First-principles data

formula & space group & system & theory & remark & result & lab value \\
\hline
tetragonal Bi$_{2}$BrO$_{4}$Tb & P4/mmm, no. 123 & selenium dopant on a bromine site (Se$_\text{Br}$), in the growth that favours it most & r2SCAN with HSE06 band edges & - & defect formation energy E^f for a mid-gap Fermi level 0.44 eV & - \\
orthorhombic Ca$_{3}$La$_{2}$Y$_{2}$ & Cmmm, no. 65 & - & r2SCAN & - & calculated band-gap energy 0.00 eV & - \\
Cu (001)/Ta$_{2}$O$_{5}$ (110) stack & - & - & r2SCAN+rVV10 & this method failed a lab check: a work of adhesion's change between two substrates & work of interfacial separation per unit area 1.14 J m-2; W$_{ad}$ (capped at 2γ_metal) 1.14 J m-2; equilibrium wetting angle θ$_{eq}$ 116 ° & - \\
LiMg2AlTeSe3 & Pmn21 & - & r2SCAN+rVV10 & - & density ρ 3.54 g/cm^3; decomposition energy ΔE$_{d}$ (compound minus competing phases) 26 meV/atom; atomisation energy per atom 3.68 eV/atom & - \\
V4GaS8 & F-43m & -0.75% biaxial strain in the (001) plane & r2SCAN & - & density ρ 3.970 g/cm^3; average nearest-neighbor distance ⟨d$_{NN}$⟩ 2.264 Å; minimum first-shell distance around Ga 2.268 Å; maximum distance from Ga to its first-shell neighbors 2.268 Å; ε$_{⊥}$ (normal to the (001) plane) 0.613 % & - \\
orthorhombic MnWZr & Imma, no. 74 & - & r2SCAN & - & average Bader charge of Zr 1.40 e; average Bader charge of W -1.01 e; average Bader charge of Mn -0.39 e & - \\
rhombohedral Eu$_{2}$Ir$_{3}$Pt & R-3m, no. 166 & - & PBEsol & - & calculated band-gap energy 0.00 eV & - \\
Hf3TaRu2 & P4/mmm & - & r2SCAN & - & spectral extent of optical hyperbolicity 0.00 eV; mean imaginary dielectric constant ε₂ due to interband transitions at wavelengths of 800 to 2500 nm 29 & - \\
Ti4Ta2C5 & C2/m & - & r2SCAN & - & Ti-3d N(E$_{F}$) per eV per Ti atom 0.55; Ta-5d N(E$_{F}$) per eV per Ta atom 0.38; C-2p N(E$_{F}$) per eV per C atom 0.090 & - \\
hexagonal La2O3 & P-3m1 & Al on La's site next to interstitial O & PBE0 & - & (+1/0) thermodynamic transition level above the valence band edge 1.47 eV; (0/-2) thermodynamic transition level above the valence band edge 2.38 eV & - \\
BaSr3Pd & Pmn21 & - & r2SCAN+rVV10 & - & calculated energy band gap of an isolated layer 0.00 eV & - \\
rhombohedral HgS$_{4}$Te$_{2}$Zn$_{5}$ & R3, no. 146 & +4.5% shear strain between [11-20] and [0001] & HSE06 & - & lowest ω$_{opt}$(Γ) (< 0 if imaginary) 42.05 cm⁻¹ & - \\
Ca3MnP3 & Imm2 & - & r2SCAN & - & enthalpy of formation -1.12 eV/atom & - \\
α-FeSi$_{2}$ & - & -1% uniaxial strain along [001] & PBEsol & - & volume 12.3 Å³/atom & unstrained FeSi2 (P4/mmm): volume = 12.88 Å³/atom (diffraction) \\
trigonal Br$_{2}$V & P-3m1, no. 164 & - & HSE06 & - & high-frequency dielectric constant 3.79; index of refraction 1.95; double refraction 0.192; below-bandgap Fresnel reflectance 0.103; electronic contribution to the polarizability 8.83 Å³ per formula unit & - \\
orthorhombic C$_{5}$H$_{7}$Br$_{2}$N$_{5}$ & Pnma, no. 62 & - & rVV10 & - & arithmetic mean of the Voigt and Reuss shear moduli 6.48 GPa; VRH Young's modulus 17.59 GPa; isotropic Poisson ratio (VRH) 0.357 & - \\
C16H16I2O14Zn2 & C2 & - & r2SCAN+rVV10 & - & hole effective mass along [010] 4.3 m_0; hole mass along an axis tilted 8° from [10−1] 6.9 m_0; hole mass along an axis tilted 5° from [101] 15 m_0 & - \\
rhombohedral Ag$_{2}$BaIn$_{2}$La$_{2}$ & R-3m, no. 166 & - & r2SCAN & - & occupation n_4d per Ag atom 9.8; centroid of the occupied Ag 4d PDOS (E$_{F}$ = 0) -4.71 eV; occupation n_5s per In atom 1.3; centroid of the occupied In 5s PDOS (E$_{F}$ = 0) -5.38 eV; occupation n_5p per In atom 2.6; centroid of the occupied In 5p PDOS (E$_{F}$ = 0) -1.26 eV & - \\
SrInSnBi & Pmmm & - & r2SCAN+rVV10 & - & elastic stiffness C44 23.5 GPa; elastic stiffness C55 26.9 GPa; elastic stiffness C66 22.4 GPa & - \\
hexagonal Cu$_{4}$InMn & P6$_{3}$mc, no. 186 & - & r2SCAN + SOC & - & magnetocrystalline anisotropy constant -0.032 MJ/m³; magnetocrystalline anisotropy energy -0.017 meV per magnetic atom; spin magnetization 0.61 T & - \\
tetragonal ordered W$_{5}$Ge$_{0.5}$Si$_{2.5}$ & I422, no. 97 & - & r2SCAN & - & optical reflectivity R at 450 nm 51 %; optical reflectivity R at 550 nm 51 %; optical reflectivity R at 633 nm 57 %; optical reflectivity R at 650 nm 57 % & - \\
monoclinic CuS$_{2}$SeY$_{4}$ & P2/m, no. 10 & - & TM & - & volume 21.9 Å³/atom & - \\
C6H5AsN2S2 & P-1 & - & r2SCAN+rVV10 & - & electron effective mass m$_{e}$* at 2° from a 1.1 m_0; electron effective mass along a direction 4° from [001] 5.3 m_0; effective mass of electrons (2° from the normal to the a–c plane) 30 m_0 & - \\
trigonal CrIrLaO$_{6}$ & P-31c, no. 163 & - & r2SCAN & - & antiferromagnetic transition temperature 278 K; T$_{ord}$ (mean field) 673 K; paramagnetic Curie–Weiss temperature -793 K; magnon energy bandwidth 155 meV; fastest spin-wave speed 45 km s⁻¹; lowest spin-wave speed c$_{min}$ 6.7 km s⁻¹ & - \\